* Sn$_{3}$Cu$_{5}$Ni$_{4}$ [No. 156], +0.5% biaxial strain in the (11-20) plane: r²SCAN cell volume per atom 13.4 Å^3/atom
* Ni2Te [P-3m1]: r2SCAN+rVV10 cell volume per atom 17.0 Å^3/atom
* bcc vanadium metal, started as R-3m: HSE06 cell volume per atom 13.0 Å^3/atom; vs measured: volume 13.72 Å³/atom (diffraction)
* germanium(IV) selenide [No. 43]: r2SCAN+rVV10 cell volume per atom 29.1 Å^3/atom
* Ni$_{3}$Cu$_{2}$S$_{4}$ [No. 122]: r2SCAN+rVV10 cell volume per atom 15.2 Å^3/atom
* ScIrFeB2 [I-4m2]: r²SCAN cell volume per atom 11.5 Å^3/atom
* ordered InP$_{0.25}$As$_{0.25}$Sb$_{0.5}$ [No. 25]: PET-OMat-S (machine-learned potential) cell volume per atom 32.1 Å^3/atom
* phosphorus(V) oxide [No. 15]: r²SCAN cell volume per atom 9.4 Å^3/atom; vs measured: P2O5 (Pnma): volume 11.69 Å³/atom (diffraction)
* Mo3Te4 [R-3], -1% uniaxial strain along [0001]: HSE06 cell volume per atom 25.7 Å^3/atom; vs measured: unstrained Mo3Te4 (R-3): volume 24.94 Å³/atom (293 K, diffraction)
* Au$_{6}$LuY [No. 25], +1.5% uniaxial strain along [001]: PET-OMat-S (machine-learned potential) cell volume per atom 19.8 Å^3/atom
* Mn$_{2}$SrN$_{3}$ [No. 63], -2.25% biaxial strain in the (010) plane: MACE-MPA-0 (machine-learned potential) cell volume per atom 13.3 Å^3/atom
* PbHgAg$_{2}$Se$_{2}$Te$_{2}$ [No. 42]: PET-OMAD-S (machine-learned potential) cell volume per atom 30.9 Å^3/atom